When Rb₃CoO₂ [Pnma] is calculated with HSE06, the calculated min. direct gap is 2.77 eV.
When PbCuAsO₄ [P1̄] is calculated with HSEsol, the calculated min. direct gap is 3.44 eV, the calculated band-gap energy (incl. SOC) is 3.17 eV, the ρ is 6.30 g/cc and the energy above the lowest-energy combination of other phases is -3 meV atom⁻¹.
We ran HSE06 on Rb₃Nd₂TmTe₆ [C2/m] (remark: 4f levels left out) and found that its calculated min. direct gap is 2.51 eV.
When Ca₆AlSi₂ [Pnma] is calculated with r²SCAN, the calculated min. direct gap is 0.37 eV.
We ran HSE06 on KNaCeBr6 [P42nm] and found that its calculated min. direct gap is 2.32 eV and its calculated band-gap energy (incl. SOC) is 2.23 eV.
We ran G0W0@HSE06 on calcite-type vanadium(III) borate (geometry: r2SCAN+U) and found that its calculated min. direct gap is 3.66 eV.
We ran HSE06 on Rb₃TiOF₅ [I4mm] and found that its calculated min. direct gap is 6.23 eV and its calculated band-gap energy (incl. SOC) is 6.22 eV.
When CsAgOsBr₆ [P312] is calculated with HSE06, the calculated min. direct gap is 1.30 eV.
We ran HSE06 on Na₆NiCl₈ [Fm3̄m] and found that its calculated min. direct gap is 4.70 eV.
When CrN₆H₁₈I₇ [C2/m] is calculated with r2SCAN+U+rVV10, the calculated min. direct gap is 1.73 eV and the calculated band-gap energy (incl. SOC) is 1.56 eV.
When YBiV₂O₈ [I4̄m2] is calculated with HSE06, the calculated min. direct gap is 4.38 eV and the calculated band-gap energy (incl. SOC) is 3.90 eV. Measurements on Bi0.5Y0.5VO4 (alloy, I41/amd) find a band gap of 2.7 eV (diffuse reflectance onset).
When Na₃PdCr₂S₆ [C2/m] is calculated with r²SCAN, the calculated min. direct gap is 0.29 eV.
We ran r2SCAN+rVV10 on CdZn₂BeTe₄ [P4̄m2] and found that its calculated min. direct gap is 1.87 eV.
We ran r2SCAN-L on olivine-type Mg₂GeSe₄ and found that its calculated min. direct gap is 1.80 eV. In the lab, it shows a band gap of 2.02 eV (orthorhombic, single crystal).
We ran HSE06 on Sr₃(SeO₃)₂Cl₂ [C2] and found that its calculated min. direct gap is 5.69 eV and its calculated band-gap energy (incl. SOC) is 5.68 eV.
We ran HSE06 on TlBaVO4 [Pnma] and found that its calculated min. direct gap is 4.90 eV and its calculated band-gap energy (incl. SOC) is 4.54 eV.
When AlVO4-type AlPO4 [P-1] is calculated with HSE06, the calculated min. direct gap is 7.86 eV.
We ran r2SCANh on BaCuSiTe₃ [Pc] and found that its calculated min. direct gap is 2.47 eV, its ρ is 5.28 g/cc and its energy above the lowest-energy combination of other phases is -5 meV atom⁻¹. Experimentally, BaCuSiTe3 (monoclinic) has a density of 5.444 g/cm³ (from X-ray cell).
We ran vdW-DF-cx on palladium monoselenide [P4₂/mbc] and found that its calculated min. direct gap is 0.29 eV.
When Sr3GeS4 [Pmm2] is calculated with r2SCAN+rVV10, the calculated min. direct gap is 1.49 eV.
We ran HSE06 on K₂Er₂B₂TeO₁₀ [P2₁/c] (remark: 4f levels left out) and found that its calculated min. direct gap is 5.10 eV.
We ran HSE06 on Li₃Ca₂US₆ [C2/m] and found that its calculated min. direct gap is 2.97 eV.
We ran HSE06 on MgCdZn₂O₄ [I4̄2m] and found that its calculated min. direct gap is 2.48 eV and its calculated band-gap energy (incl. SOC) is 2.48 eV.
When NaTlHgF₆ [P4₂nm] is calculated with HSE06, the calculated min. direct gap is 3.77 eV, the calculated band-gap energy (incl. SOC) is 3.37 eV and the calculated minimum direct band gap with spin-orbit coupling is 3.62 eV.
We ran r2SCAN+U on Mn₄FeO₈ [C2/m] and found that its calculated min. direct gap is 0.82 eV.
When Cs₂TlUCl₈ [P2/m] is calculated with HSE06, the calculated min. direct gap is 1.47 eV.
We ran r2SCAN+rVV10 on YBi₆Sb₄As₃ [R3] and found that its calculated min. direct gap is 0.51 eV and its calculated band-gap energy (incl. SOC) is 0.00 eV.
We ran HSE06 on NaNb₂WO₈ [P1̄] and found that its calculated min. direct gap is 1.12 eV.
When C₆H₆N₄O₂ [P1̄] is calculated with HSE06, the calculated min. direct gap is 3.97 eV and the calculated band-gap energy (incl. SOC) is 3.87 eV.
We ran HSE06 on K₃Mn₂Br₂F₅ [I4/mmm] and found that its calculated min. direct gap is 5.45 eV.
We ran HSE06 on CH₄AgClN₂S [Pbca] and found that its calculated min. direct gap is 4.03 eV and its calculated band-gap energy (incl. SOC) is 3.91 eV.
We ran HSE06 on Bi₂Be₃Cl₁₂ [Amm2] and found that its calculated min. direct gap is 3.08 eV.